First-principles data

Within r2SCAN, D024 Pd3Hf (remark: without LO-TO splitting) is found to have a top zone-centre optical mode of 218 cm⁻¹. Al2InP2As in P3m1 (ε_biax = +1.5% in the (10-10) plane) was studied in r2SCAN (remark: without LO-TO splitting), where its top zone-centre optical mode equals 413 cm⁻¹. h-zirconium ruthenium phosphide in P-62m was studied in r2SCAN (remark: without LO-TO splitting), where its top zone-centre optical mode equals 361 cm⁻¹. Ga2CuPd in Fm-3m was studied in LDA (remark: without LO-TO splitting), where its top zone-centre optical mode equals 170 cm⁻¹. Within HSE03, InAgRh2 in P4/mmm (constrained to the Rh2ZnIn lattice) (remark: without LO-TO splitting) is found to have a top zone-centre optical mode of 231 cm⁻¹. Within rev-vdW-DF2, 1T-tin disulfide (remark: without LO-TO splitting) is found to have a top zone-centre optical mode of 329 cm⁻¹. Measurements on SnS2 (P-3m1) find a highest zone-centre phonon of 339 cm⁻¹ (single crystal, room-temperature far-infrared reflectivity). Ir3Ni in Pm-3m was studied in r2SCAN (remark: without LO-TO splitting), where its top zone-centre optical mode equals 202 cm⁻¹. Cr2Ti4O11 in P-1 was studied in r²SCAN+U (remark: without LO-TO splitting), where its top zone-centre optical mode equals 802 cm⁻¹. Within r²SCAN+rVV10, Ca5Sb3F in I4/mcm (remark: without LO-TO splitting) is found to have a top zone-centre optical mode of 309 cm⁻¹. Within r2SCAN, GaPd2Sc in Fm-3m (remark: has imaginary modes; without LO-TO splitting) is found to have a top zone-centre optical mode of 234 cm⁻¹. Within PET-OMAD-S+D3(BJ) (machine-learned potential), β-As2Te3 in R-3m (remark: without LO-TO splitting) is found to have a top zone-centre optical mode of 195 cm⁻¹. Experimentally, As2Te3 (R-3m) has a highest zone-centre phonon of 198.3 cm⁻¹ (powder, 295 K, Raman scattering). Within PBEsol, BaSr3O4 in Pm-3m (-2% biaxial strain in the (001) plane) (remark: without LO-TO splitting) is found to have a top zone-centre optical mode of 317 cm⁻¹. ZnCoRhNb in I-4m2 (at p = 20 GPa) was studied in HSE06 (remark: without LO-TO splitting), where its top zone-centre optical mode equals 268 cm⁻¹. Pd8MoCr in P4/m was studied in r2SCAN (remark: not the ground state; without LO-TO splitting), where its top zone-centre optical mode equals 215 cm⁻¹. Within PBEsol, Al2GaInN4 in I-4 ((001)-plane biaxial strain: +3%, cell clamped out of plane) (remark: without LO-TO splitting) is found to have a top zone-centre optical mode of 648 cm⁻¹. Pb2CsFrF6 in Fm-3m (ε_biax = -2.4% in the (111) plane) was studied in PBEsol (remark: without LO-TO splitting), where its top zone-centre optical mode equals 428 cm⁻¹. Ga2Sc2LaN5 in R-3m was studied in PET-OMAD-S (machine-learned potential) (remark: without LO-TO splitting), where its top zone-centre optical mode equals 625 cm⁻¹. C8H10N4O2 in P21/c was studied in r²SCAN+rVV10 (remark: without LO-TO splitting), where its top zone-centre optical mode equals 3580 cm⁻¹. SnPd5Se2 in I4/mmm (ε_biax = -3% in the (001) plane) was studied in r²SCAN+D3(BJ) (remark: without LO-TO splitting), where its top zone-centre optical mode equals 244 cm⁻¹. Within LDA, Sn3Ge2Si in P3m1 (remark: without LO-TO splitting) is found to have a top zone-centre optical mode of 347 cm⁻¹. Within PBEsol, Pb2Pd in I4/mcm (remark: without LO-TO splitting) is found to have a top zone-centre optical mode of 150 cm⁻¹. Within r2SCAN, Ag3RuF8 in C222 (remark: has imaginary modes; without LO-TO splitting) is found to have a top zone-centre optical mode of 613 cm⁻¹. Within PBEsol, AuBa2P in R3m (remark: without LO-TO splitting) is found to have a top zone-centre optical mode of 202 cm⁻¹. Be2Zn3Se5 in R3m was studied in PBEsol (remark: without LO-TO splitting), where its top zone-centre optical mode equals 543 cm⁻¹.